DFT results

PBEsol+D3 gives C14H10N2 (P2_1/c, no. 14) (at 0.5 GPa) a volume of 8 Å3/atom. In the lab, C14H10N2 (P21/c) at ambient pressure shows a volume of 9.51 Å³/atom (296 K, diffraction).